Formula; Symmetry; System; Method; Calculated minimum direct energy gap [eV]; expt.
LaN; I-43m; on the lattice of LaO; LDA; 0.797; -
CsTlTiF6; P312; -; B3PW91; 5.633; -
argutite (GeO2); -; -; PBEsol; 1.561; band gap 4.68 eV (rutile, 10 K, optical absorption)
MgZnO2; P63mc; -; DSH; 4.842; MgZnO2 (alloy, P63mc): band gap 4.5 eV (film)
Na3ScCl6; R3; -; HSE06; 5.815; -
CsBr; P63/mmc; in the unit cell of CsI; HSE06; 4.938; unstrained CsBr (CsCl type, Pm-3m): band gap 7.3 eV (mostly low-temperature values)
rhombohedral LaGaO3; -; (0001) in-plane biaxial strain of +2.4%; HSE06; 5.007; unstrained LaGaO3 (orthorhombic perovskite, Pnma): band gap 4.4 eV
Pb3CdSe2Te2; R-3m; +1.5% biaxial strain in the (11-20) plane; B3PW91; 1.627; -